DFT results

With r2SCAN, we obtain for MnP-type PdSi (Pnma, #62) a calculated band gap of 0.00 eV. Experiment gives it a band gap of 0 eV (B31, a metal, no gap).
With r2SCAN, we obtain for LuTiO3 (R3c) a calculated band gap of 0.43 eV.
With GFN1-xTB (tight binding), we obtain for cubic AlAs an average volume per atom of 21.7 Å^3/atom. In the lab, it shows a volume of 22.67 Å³/atom (diffraction).
With r2SCAN, we obtain for Li2GeSiO4 (Cm) a net magnetic moment μ of 0.00 Bohr magnetons per atom.
With vdW-DF, we obtain for Si substituting for Ga in LiAg2Ga (Fm-3m) (1 in 8) a D(E) averaged from about 0.4 eV below to about 0.4 eV above E_F of 0.265 states/eV per atom.
Calculations on tetragonal LuLaTe4 (P4mm, #99) with r2SCAN+rVV10 yield a density of 7.65 g cm⁻³, an E_hull (compound itself excluded from the hull) of 86 meV per atom, a cohesive energy (E_coh) of 4.53 eV/atom and a Fermi-level density of states of 0.16 per eV per atom.
Calculations on hexagonal PtYAs (P63/mmc, #194) with r2SCAN+rVV10 yield an average volume per atom of 19.9 Å^3/atom.
Calculations on RbTaB6O12 (R-3c) with r2SCAN yield an enthalpy of formation of -2.67 eV/atom.